Compound; Space group; Case; Functional; Remark; Result; experiment
Sr2CuF6; No. 64; -1% [100] uniaxial strain; HSE06 hybrid DFT; -; highest spin magnetic moment among all atomic sites 0.802 Bohr magnetons; -
PuI3; No. 176; -; HSE06 hybrid DFT; -; highest spin magnetic moment among all atomic sites 5.023 Bohr magnetons; -
CsPuCO5; P63/mmc; -; LDA+U; -; highest spin magnetic moment among all atomic sites 2.370 Bohr magnetons; -
Ba2V3O9; No. 4; (001)-plane biaxial strain: +1%, cell clamped out of plane; BEEF-vdW; -; highest spin magnetic moment among all atomic sites 0.938 Bohr magnetons; -
VTe2; No. 186; -; HSE06 hybrid DFT; -; highest spin magnetic moment among all atomic sites 1.852 Bohr magnetons; -
MnPtSe4; C2/m; sheet, 1 layer; rVV10; not the ground state; highest spin magnetic moment among all atomic sites 3.031 Bohr magnetons; -
LaCrCl2F4; No. 139; spins antiparallel between neighbouring (110) planes; DFT (PBEsol); -; "highest spin magnetic moment among all atomic sites 2.468 Bohr magnetons; energy relative to the FM-initialized state -2.84 meV per Cr atom"; -
C14H16Cu2N8S4; P-1; at 0.5 GPa; rVV10; -; highest spin magnetic moment among all atomic sites 0.449 Bohr magnetons; -
LaFe7O12; No. 204; -; DFT (PBEsol); doubtful; highest spin magnetic moment among all atomic sites 2.604 Bohr magnetons; -
YMnAu4; -; slab model of the (110) surface, thickness ~8 Å, Cu replacing the outermost Au atoms; r2SCAN meta-GGA; -; highest spin magnetic moment among all atomic sites 4.379 Bohr magnetons; -
UWB4; Cmmm; +3% biaxial strain in the (001) plane; HSE06 hybrid DFT; doubtful; "highest spin magnetic moment among all atomic sites 1.718 Bohr magnetons; energy relative to the unstrained structure 29.14 meV/atom; mean in-plane stress σ∥ (positive = tensile) 14.21 GPa"; -
HoY2O4I; No. 123; using the HoBi2O4I cell parameters; DFT (PBEsol); -; highest spin magnetic moment among all atomic sites 3.830 Bohr magnetons; -
Na2MnS2; Ibam; on the lattice of Na2CoS2; HISS; doubtful: it relaxed to a cell whose proportions differ from the given one's by over 8%; highest spin magnetic moment among all atomic sites 4.451 Bohr magnetons; -
MoVTe4; No. 187; -; rMS-RPBEl; -; highest spin magnetic moment among all atomic sites 1.126 Bohr magnetons; -
LiCrS2; No. 164; -; r2SCAN0; not the ground state; highest spin magnetic moment among all atomic sites 3.091 Bohr magnetons; ordered moment = 2.26 μB (powder, for Cr, neutron diffraction)
K2HTiF7; No. 11; oxygen atom occupying a fluorine lattice site (O_F) (site 2 of 5), 1 out of 28; DFT (PBEsol); doubtful: the result may have an error that comes from the set-up or the analysis; highest spin magnetic moment among all atomic sites 0.623 Bohr magnetons; -
AgFeCl3I; P1; -; DD-RSH-CAM; -; highest spin magnetic moment among all atomic sites 4.265 Bohr magnetons; -
Ni2ZrTiO6; No. 146; -; optB88-vdW; -; highest spin magnetic moment among all atomic sites 1.538 Bohr magnetons; -
Ca2MnO4; -; slab model of the (010) surface, ~14 Å thick, indexed on the ordered crystal's axes; TASK; -; highest spin magnetic moment among all atomic sites 3.191 Bohr magnetons; -
Pb2RuBiO6; No. 225; using the Ba2RuBiO6 cell parameters; r2SCAN meta-GGA; -; highest spin magnetic moment among all atomic sites 2.103 Bohr magnetons; -